Simulation summary

[r2SCAN+rVV10] tetragonal Hf3Te2 (I4/mmm): states at the Fermi level per eV per atom of its element (Hf 5d) = 0.55, states at the Fermi level per eV per atom of its element (Te 5s) = 0.015, states at the Fermi level per eV per atom of its element (Te 5p) = 0.062
[AM05] Al4As3Sb (P3m1), neutral As-on-Sb antisite (site 2 of 2), 64-atom cell: theoretical widest gap near the Fermi level = 0.534 eV, theoretical gap between filled and empty levels = 0.534 eV
[r2SCAN] orthorhombic Ta3AsP2 (Fdd2): highest zone-centre vibration of the computed cell = 406.8 cm⁻¹
[r2SCAN] tetragonal Ir2MgO6 (P42/mnm) (remark: The state that began with all its spins parallel has lost its moments, and lies 11 meV per spin above this order in r2SCAN, which is far less than parallel spins do in the model. So its spins don't follow the model, and none of these values can be relied on): mean spins with what they induce (Ir) = 0.73 μB
[r2SCAN+rVV10] rhombohedral PuNp3Rb4S8 (R-3m): other spins edge below the valence band top = 0.19 eV, other spins edge above the conduction band bottom = 0.45 eV
[r2SCAN] orthorhombic GeB4O7 (Pmn21): highest phonon frequency = 1361 cm-1, highest longitudinal phonon frequency at gamma = 1361 cm-1, mean phonon frequency = 645 cm-1, Debye temperature of the mean phonon frequency = 1238 K, widest phonon gap = 0 cm-1, zero point energy = 120.0 meV/atom
[HSE06 + spin-orbit coupling] Sr2NI (R-3m), electrons: highest power factor over relaxation time (300 K) = 13 ×10¹⁰ W/(m K² s), highest power factor over relaxation time (600 K) = 36 ×10¹⁰ W/(m K² s), highest power factor over relaxation time (900 K) = 62 ×10¹⁰ W/(m K² s)
[r2SCAN shifted to the HSE06 gap] Rb3Na2CeF9 (P-3m1): onset of direct absorption at 1 per μm = 3.98 eV, theoretical onset above band gap = 0.72 eV, onset of direct absorption at 10 per μm = 6.05 eV, direct absorption at 589 nm = 0.00 per μm, efficiency of an ideal solar cell 0.5 μm thick by direct absorption = 0.4 %
[r2SCAN] monoclinic Pd2Ni2TiZrHfAs4 (Pm): states at the Fermi level per eV per atom of its element (As 4p) = 0.063
[r2SCAN] cubic Tl4Cs9O3 (I23): volume = 38.6 Å³/atom [measured: volume 37.36 Å³/atom (298 K, diffraction)]
[r2SCAN] monoclinic Au5Ti3Sr (C2/m): largest atomic moment = 0.65 μB, magnetisation = 0.00 T, size of the spin polarisation at Fermi level = 0.00 %, lead of parallel spins over the best other order = -21 meV per magnetic atom
[HSE06] pseudobrookite-type dialuminium titanium pentaoxide, cobalt incorporated on the titanium sublattice (Co_Ti) (remark: further charges may be stable): transition level above valence band (0/-1) = 1.36 eV, transition level below conduction band (0/-1) = 3.39 eV
[r2SCAN] orthorhombic Ga8Ir3Tm3 (Immm) (remark: metallic, and in good metals electrons carry most of the heat): bulk over shear modulus = 1.95, longitudinal sound speed = 4.16 km/s, transverse sound speed = 2.29 km/s, mean sound speed = 2.56 km/s, Debye temperature = 293 K, minimum lattice thermal conductivity = 0.72 W/(m K)
[r2SCAN+rVV10] orthorhombic ZrBa3P3 (Cmce): volume = 32.1 Å³/atom
[LDA] antiperovskite GaCr3N: formation energy = -0.44 eV/atom
[r2SCAN] rhombohedral ZnAg6F8 (R-3): hole mass (in the ab plane) = 11 m_e, hole mass (along c) = 11 m_e
[mBEEF] monoclinic MgGeNb2O8 (Cm), neutral magnesium self-interstitial (Mg_i), supercell size: 36 atoms: theoretical widest gap near the Fermi level = 3.072 eV, theoretical gap between filled and empty levels = 0.457 eV
[r2SCAN with HSE06 band edges] tetragonal InPS4 (I-4), magnesium incorporated on the indium sublattice (Mg_In), growth conditions most conducive to defect formation: formation energy with Fermi level in mid gap = 0.32 eV
[SevenNet-l3i5 (machine-learned potential)] hexagonal AlCoTi (P-62m): formation energy = -0.63 eV/atom
[r2SCAN with HSE06 band edges] cubic TiSr6O8 (Fm-3m), lanthanum incorporated on the strontium sublattice (La_Sr) (remark: further charges may be stable; Its formation energy is below zero at every Fermi level, so either the crystal takes up this defect in bulk, or a competing phase that would limit it isn't listed): zero phonon line (hole capture at charge 0) = 3.63 eV, relaxation energy (hole capture at charge 0) = 1.14 eV, mean phonon energy (hole capture at charge 0) = 54 meV, lower bound on the Huang Rhys factor (hole capture at charge 0) = 21.1, classical barrier to nonradiative capture (hole capture at charge 0) = 1.35 eV, emission peak if radiative (hole capture at charge 0) = 2.48 eV
[PBEsol+SOC] trigonal MoCs2I6 (P-3m1), lattice fixed to that of Cs2UI6: theoretical band gap = 0.00 eV
[PET-OMat-S+D3(BJ) (machine-learned potential)] cubic CoCaNaH6 (F-43m) (remark: without LO-TO splitting): highest zone-center phonon = 1839 cm-1
[r2SCAN with hybrid band edges] a-Al2O3 on top of single-layer WS2 (remark: a learned potential made the glass; this method failed its lab check): electron barrier = 1.828 eV, hole barrier = 3.332 eV
[r2SCAN+rVV10] Mg2HfIn3 (Cmmm): magnetic moment = 0.00 μB/atom
[HSE06] rhombohedral SbInS3 (R3c): volume = 25.5 Å³/atom
[r2SCAN] cubic Ru8Si7As (Pm-3m): shear modulus = 131 GPa, Young's modulus = 340 GPa
[r2SCAN] YCd3 (Cmcm): permittivity at 633 nm (ε1) = -8.0, permittivity at 633 nm (ε2) = 14
[r2SCAN] Cs3SrAs2O6 (P-3m1): electrons per atom (filled shells, O 2p) = 5.1, band centre from the Fermi level (filled shells, O 2p) = -2.78 eV
[PBEsol] monoclinic PbGe3O8 (P2): transverse speed of sound in a polycrystal = 3.414 km/s, elastic Debye temperature = 522.6 K
[r2SCAN] Y2Ni3CuP4 (P-4m2): states at the Fermi level per eV per atom of its element (Y 4d) = 0.25, states at the Fermi level per eV per atom of its element (Ni 3d) = 0.39, states at the Fermi level per eV per atom of its element (Cu 3d) = 0.11, states at the Fermi level per eV per atom of its element (P 3p) = 0.23
[r2SCAN] orthorhombic AuRh5Ti2 (Pbam): volume = 14.3 Å³/atom
[r2SCAN+rVV10] InSnAsSe (P3m1): hole mass (in the ab plane) = 0.58 m_e, hole mass (along c) = 0.099 m_e